DFT results

Formula, Symmetry, System, Theory, Remark, Result, expt.
scheelite SrWO4, I41/a, -, r2SCAN+D4, the highest polar mode's, ν_TO(Γ) 809 cm^-1, -
antifluorite Rb2S, Fm-3m, -, r2SCAN+rVV10, -, Rb phonon band center 74 cm^-1; S phonon band center 153 cm^-1, -
Au₄AlGe, #15, -, r2SCAN, -, principal EFG component V_zz at the Al site 0.69 ×10²¹ V/m²; Al-site field-gradient asymmetry parameter 0.51; magnitude of C_Q(Al) 2.44 MHz; highest nuclear quadrupole resonance frequency of aluminum 0.700 MHz; principal EFG component V_zz at the Ge site 2.87 ×10²¹ V/m²; Ge-site field-gradient asymmetry parameter 0.85, -
LaBiSbO₆, #14, -, r2SCAN+rVV10, -, V/N 14.7 Å³/atom, -
LaTi₀.₂₅Y₀.₇₅O₃, #62, random-alloy phase, r2SCAN+U, -, V/N 14.6 Å³/atom, -
La₂PdCdSb₂O₂, #115, -, r2SCAN, -, V/N 22.1 Å³/atom, -
RbTlBa₂Br₆, #146, on the lattice of KTlBa2Br6, PBEsol, -, lowest optical-branch frequency at the BZ center (negative for an imaginary mode) 29.17 cm^-1; average high-frequency dielectric constant 3.133; mean long-wavelength refractive index 1.770; refractive index difference n_e − n_o -0.025, -
melt-quenched amorphous Si₂₃Ta₉.₅Al₄O₃₈.₇N₂₄.₇, -, -, r2SCAN, a learned potential made the glass, calculated electronic band gap taking tail states into account 2.440 eV, -
Na₂BeSiS₄, #82, -, HSE06, -, calculated band gap 4.86 eV, -
Ba₄CoI₂O₁₂, #166, -, r2SCAN, -, E above hull 48 meV atom⁻¹; atomization energy per atom 4.42 eV per atom; calculated density 6.52 g/cm3; formation energy per atom including spin-orbit coupling -1.806 eV per atom, -
NaNbN₂, #166, -, HSE06, -, calculated band gap 1.91 eV, -
Au2Ag3, I4/mmm, at 3 GPa, r2SCAN, -, V/N 17.1 Å³/atom, -
HfTi₂Al₂(100) slab, #127, 11.1 Å film, r2SCAN, -, average distance from each atom to its closest neighbor 2.691 angstrom; slab thickness d between the centres of the outermost atoms 9.793 angstrom; shortest interatomic distance 2.590 angstrom, -
YHO, R-3m, -, r2SCAN, -, n-type DOS effective mass 2.7 m₀; N_c at 300 K 1.1e+20 cm^-3; energy offset of the second conduction band from the first 0.51 eV; hole effective mass 1.3 m₀; density of states effective mass of holes 4.5 m₀; effective density of states at the valence band edge at 300 K 2.4e+20 cm^-3, -
NaYO2, I41/amd, -, LDA, -, V/N 13.0 Å³/atom, NaYO2 (C2/c): volume = 13.62 Å³/atom (diffraction)
UAlGe2, P4/mmm, -, revTPSS, -, magnetization M 0.00 Bohr magnetons per atom, -